Experimentally, ZrN (Fm-3m) has a volume of 11.99 Å³/atom (diffraction). With a learned potential, at 300 K with vibrations, on a structure that the potential relaxed and DFT didn't, we obtain for rock-salt ZrN a vibrationally corrected equilibrium volume at room temperature (machine learning interatomic potential) of 11.94 Å³/atom.